Ir1 O6 Y3 (R-3, rhombohedral), yttrium vacancy by r²SCAN with HSE06 band edges (remark: further charges may be stable) -> luminescence band width at 300 K for capture of an electron by the defect with charge -2 0.49 eV
SrIn2P2(10-10) on an AlAs(110) substrate by r²SCAN+rVV10 with HSE06 band edges -> VBO (SrIn2P2 − AlAs) 1.89 eV, CBO (SrIn2P2 − AlAs) 0.914 eV
Sc2HfS5 (Cmcm) by r²SCAN shifted to the HSE06 gap -> RI at 589 nm (along a) 2.70, nb(589 nm) 2.77, RI at 589 nm (along c) 2.92
C4 Hf3 U1 (R-3m, rhombohedral) by DFT (r2SCAN) -> bulk modulus K 226 GPa
Ag2 Ga2 Sr1 (I4/mmm, tetragonal) by DFT (r2SCAN) -> ε′(633 nm) -9.8, Im(ε) at 633 nm 13
C1 Nb1 Ni1 (Pmma, orthorhombic), double counting: fixed, bands: pbesol, kelvin: 600 by PBEsol+DMFT at 600 K with a fixed double counting -> proportion of states on the magnetic ions at the poorer edge of the DMFT band gap, defined as 0 if the gap is absent or set by a broad band 0.00 %
MnAu4 (I4/m) by DFT (r2SCAN) -> calculated band gap Eg 0.00 eV
bixbyite diindium trioxide, Mo(i) diffusion, 3+ charge state, unpaired electrons: 3 by DFT (r2SCAN) (remark: At the lowest form or the saddle a carrier is only weakly bound, and spreads over much of the supercell; this method missed its lab check) -> 3D migration barrier 2.17 eV
Cr1 Ru2 (C2/m, monoclinic) by r²SCAN+SOC -> MAE per unit volume 1.34 MJ/m³, magnetocrystalline energy 0.33 meV per magnetic atom
Ho1 O6 Rb3 Tm2 (C2/m, monoclinic) by r²SCAN shifted to the HSE06 gap -> n∞ 1.82, electronic dielectric constant 3.32, real part of the complex refractive index at 589 nm 1.85, long-wavelength Δn 0.057, Δn at 589 nm 0.060, Abbe number 44
Mg2 O6 V1 W1 (P1, triclinic) by r²SCAN+U -> atomic volume 10.5 Å³ per atom
SrCrO4 (P21/c) by DFT (r2SCAN) -> hydrostatic pressure coefficient of the energy gap -0.6 meV/GPa, calculated band gap volume deformation potential 0.03 eV, calculated direct-gap volume deformation potential aV -0.05 eV, bulk modulus 60.7 GPa [measured: pressure slope of the gap = 17 meV/GPa (give or take 5, of the indirect edge, by optical absorption, on a single crystal)]
Cd2 Mg1 S1 Se2 (Cmc2_1, orthorhombic), (Cd_Mg + Mg_Cd) defect complex, charge: 0 by r²SCAN+rVV10 -> formation energy of a pair of neighbouring anti-site defects 0.08 eV
CdZnSe2 (P-4m2) by hybrid DFT (HSE06) -> calculated band gap Eg 1.84 eV [measured: CdZnSe2 (alloy, F-43m): band gap = 2.1 eV (experimental value quoted from Adachi's 2009 compilation)]
Mn2 Pd8 Ti1 (C2/m, monoclinic) by DFT (r2SCAN) -> elastic modulus c46 4.1 GPa
Rb2AcNpO6 (Fm-3m) by r²SCAN shifted to the HSE06 gap -> energy at which direct absorption first reaches 10 per micrometre 4.36 eV, absorption coefficient at 589 nm from direct transitions 0.00 per μm, maximum theoretical PV efficiency for a 0.5-micrometer-thick absorber (direct absorption only) 0.2 %
Cu2 Ni1 O4 (I4_1/a, tetragonal) by r²SCAN+U (remark: without LO-TO splitting) -> highest optical phonon frequency at Γ 687 cm-1
BaSrCa5 (C2/c) by DFT (r2SCAN) -> Sr quadrupolar coupling magnitude 6.28 MHz, Sr NQR frequency ν_NQR (highest line) 1.03 MHz
Ca3 In2 Sn1 (Cmmm, orthorhombic), 119Sn Mössbauer parameters by DFT (r2SCAN) -> tin isomer shift referenced to SnO2 or CaSnO3 2.13 mm/s, Sn quadrupole splitting -1.02 mm/s, Vzz(Sn) 12.3 ×10²¹ V/m², EFG asymmetry (Sn) 0.10
C26H14Cl2N2O4 (P-1) by r²SCAN+rVV10 -> elastic modulus c45 0.5 GPa, elastic modulus c46 -0.9 GPa, elastic modulus c56 0.2 GPa
Al3 Co4 Ga1 (Im-3m, cubic) by DFT (r2SCAN) -> max. atomic moment 0.65 Bohr magnetons, μ_0M_s 0.00 T, absolute spin polarisation at the Fermi level 0.00 %, FM stabilisation energy against the most favourable competing order -8 meV per magnetic atom
C3 La1 W2 Y1 (Cm, monoclinic) by DFT (r2SCAN) -> N(EF) including spin-orbit coupling 0.25 per eV per atom, spin-orbit-corrected cohesive energy E_coh 6.86 eV per atom
Mg1 Te2 Zn1 (Pmn2_1, orthorhombic) by r²SCAN+rVV10 -> elastic modulus c11 68.8 GPa, elastic modulus c12 34.4 GPa, elastic modulus c13 26.2 GPa, elastic modulus c22 71.5 GPa, elastic modulus c23 30.0 GPa, elastic modulus c33 78.3 GPa
Ag2 Zn15 Zr2 (R-3m, rhombohedral) by DFT (r2SCAN) -> Vzz(Zr) -0.45 ×10²¹ V/m², EFG asymmetry (Zr) 0.00, Zr quadrupolar coupling magnitude 1.92 MHz, Zr NQR frequency ν_NQR (highest line) 0.575 MHz, Vzz(Ag) -0.35 ×10²¹ V/m², EFG asymmetry (Ag) 0.00
Ba2 Ga2 Zn1 (Immm, orthorhombic) by DFT (r2SCAN) -> ε′(633 nm) 1.6, Im(ε) at 633 nm 14
tellurium(VI) oxide (Pnna, orthorhombic), 300 K by DFT (r2SCAN) -> a-axis phonon thermal conductivity κph 26 W/(m·K), b-axis lattice thermal conductivity 19 W/(m·K), κph ∥ c 21 W/(m·K)
RbCaF3 (P4/mbm) by SCAN+rVV10 -> calculated smallest valence-to-conduction band gap at the same k-point 7.301 eV [measured: RbCaF3 (Pm-3m): band gap = 10.9 eV]
TaFeRuPt (Pmmm) by DFT (r2SCAN) -> E_form -0.42 eV per atom
CrTe2, sheet by DFT-PBEsol -> workfunction 5.07 eV
As1 Co1 O6 Sb1 (P-31c, trigonal) by r²SCAN+U and HSE06 -> total (electronic + ionic) dielectric constant 10.6
V2O2(CN2) (P-3m1) by r²SCAN+SOC -> spin-only magnetisation 0.66 T
MgCu2WN4 (I-42m), +3% uniaxial strain along [100] by v2-sregTM -> density of states within about 0.2 eV of the Fermi energy 0.690 states/eV per atom